Simulation summary

With r2SCAN meta-GGA, we obtain for RbLiHfTe3 in P2_1/m a static dielectric constant ε_0 of 17.
Calculations on RhIrBeAl in I4/mmm with r2SCAN meta-GGA yield a ρ of 11.36 g/cm^3, a crystal binding energy relative to isolated atoms of 5.86 eV/atom and a density of states at the Fermi level of 0.21 per eV per atom.
With r2SCAN meta-GGA, we obtain for Ba2SrWO6 in P2_1/c a ΔE_f of -3.0 eV/atom.
Calculations on Ga2AlPAs2 in I-4m2 with DFT (PBE) yield a ΔE_f of -0.4 eV/atom.
With r2SCAN meta-GGA, we obtain for MnPtBe2 in F-43m a ρ of 9.46 g/cm^3, an E_compound − E_competing phases of 263 meV per atom, a crystal binding energy relative to isolated atoms of 4.43 eV/atom and a density of states at the Fermi level of 0.40 per eV per atom.
Calculations on Na2PbCl4 in Pbam with r²SCAN+rVV10 yield a ρ of 3.62 g/cm^3, an E_compound − E_competing phases of 57 meV per atom and a crystal binding energy relative to isolated atoms of 3.31 eV/atom.
With r2SCAN meta-GGA, we obtain for KCN in Imm2 a ρ of 1.59 g/cm^3, an E_compound − E_competing phases of 123 meV per atom and a crystal binding energy relative to isolated atoms of 4.79 eV/atom. Experimentally, KCN (Fm-3m) has a density of 1.56 g/cm³.
Calculations on AgCdScI6 in P312 with r²SCAN+rVV10 yield a maximum eigenvalue of the hole effective-mass tensor of 0.97 mₑ, a splitting between the top two valence bands at the VBM of 0.00 eV, a minimum energy separation to the next conduction band for states near the CBM of 0.61 eV, a smallest separation ΔE_min to the next band for near-edge hole states of 0.00 eV, a heaviest directional mass among electrons and holes of 0.97 mₑ and a maximum DOS mass m_d* of the two carrier types of 2.81 mₑ.
With r2SCAN meta-GGA, we obtain for KNaLiP in F-43m a ρ of 2.01 g/cm^3, an E_compound − E_competing phases of 103 meV per atom and a crystal binding energy relative to isolated atoms of 2.18 eV/atom.
With r²SCAN, of the electrons alone, we obtain for LiClO4 in Cmcm an index of refraction (n) of 1.534 and a refractive index anisotropy (Δn) of 0.012.
With r2SCAN meta-GGA, we obtain for Ti3Cd2 in I4/mmm a net magnetization of 0.0 μB per atom.
With PET-OMat-S (machine-learned potential), we obtain for TiSiC2 in R3m a lowest ω_opt(Γ) (< 0 if imaginary) of 152.1 cm⁻¹.
Calculations on KNaCeTeO6 in C2 (nonmagnetic calculation) with r²SCAN+rVV10 yield a ΔE_f of -2.1 eV/atom.
Calculations on CdIn2Se4 in R-3m with HSE06+D3 yield a calculated band gap of 0.7 eV. Experimentally, CdIn2Se4 (phase not stated) has a band gap of 1.55 eV (298 K).
With r²SCAN+U, we obtain for NaY2FeO4 in P-3m1 a ρ of 4.53 g/cm^3 and an E_compound − E_competing phases of 129 meV per atom.
With the Wannier-Mott model (on r²SCAN's masses and permittivity), we obtain for Rb6OSe2 in P-3m1 an E_b (Wannier-Mott) of 0.299 eV and a Wannier-Mott exciton radius of 6.7 Å.
Calculations on wurtzite ZnSe in P6_3mc with Stillinger-Weber (force field) yield an atomic volume of 23 Å³ per atom. Measurements on it find a volume of 22.39 Å³/atom (diffraction).
Calculations on OsCdP8 in P-1 with DFT (PBE) yield a ρ of 5.13 g/cm^3, an E_compound − E_competing phases of 71 meV per atom, a crystal binding energy relative to isolated atoms of 3.88 eV/atom and a density of states at the Fermi level of 0.13 per eV per atom.
With r²SCAN+rVV10, we obtain for Zn3Al2Sb2Te3 in P1 an atomic volume of 29 Å³ per atom.
With PET-OMAD-S (machine-learned potential), we obtain for ordered Hg0.5Cd0.5Te in P-4m2 a lowest ω_opt(Γ) (< 0 if imaginary) of 16.91 cm⁻¹.
Calculations on Rb in I4/mmm with DFT (PBEsol) yield a ρ of 1.639 g/cm^3, an average nearest-neighbour interatomic distance of 4.831 Å, a unit-cell parameter a of 5.690 Å, a unit-cell parameter c of 5.349 Å and a shortest Rb–X distance (X any atom) of 4.831 Å. In the lab, Rb (cubic, Im-3m) shows a density of 1.53 g/cm³.
Calculations on Ga2Al2SeS3 in P3m1 with HSE06 hybrid DFT yield a calculated band gap of 2.0 eV.
With DFT (PBEsol), we obtain for MgZnSe2 in P3m1 (remark: without LO-TO splitting) a highest-frequency Γ mode without LO–TO splitting of 292 cm⁻¹.
With r2SCAN meta-GGA, we obtain for Ti5VCo2 in P4/mmm a ΔE_f of -0.1 eV/atom.
Calculations on rock-salt PbSe in Fm-3m (-1% uniaxial strain along [001]) with PET-MAD-S 1.6 (machine-learned potential) yield a strain energy E_s of 1.094 meV per atom and a tension-positive uniaxial stress of -1.177 GPa.
With PBE with harmonic transition-state theory and trapping, we obtain for H in Rh with 5 ppm Ir at 160 °C a common logarithm of the apparent diffusivity in square meters per second of -11.95 and a decimal logarithm of the permeability coefficient Φ in mol s⁻¹ m⁻¹ Pa^(−½) of -14.88.
With PBEsol+SOC, we obtain for ZrSiC2 in R3m (+2.25% uniaxial strain along [0001]) a reciprocal of the direction-averaged inverse hole effective mass of 0.717 mₑ.
Calculations on VSe in P6_3/mmc (at the lattice parameters of NiSe) with DFT (PBE) (remark: doubtful) yield a lowest ω_opt(Γ) (< 0 if imaginary) of 217.6 cm⁻¹.
Calculations on Cu2MgSiS4 in Pmn2_1 with r2SCAN meta-GGA yield a net magnetization of 0.0 μB per atom.
Calculations on ZnAl2O4 spinel in Fd-3m (+2.4% uniaxial strain along [001], other dimensions held) with HSE06@PBE yield a calculated minimum direct band gap of 5.740 eV.
Calculations on Al2O3 in R-3 (+1.5% shear deformation between [1-100] and [0001]) with RPBE yield a strain energy E_s of 0.650 meV per atom and a stress in shear of 1.329 GPa.
With r2SCAN meta-GGA, we obtain for TiFeGe in P-62m a net magnetization of 0.0 μB per atom.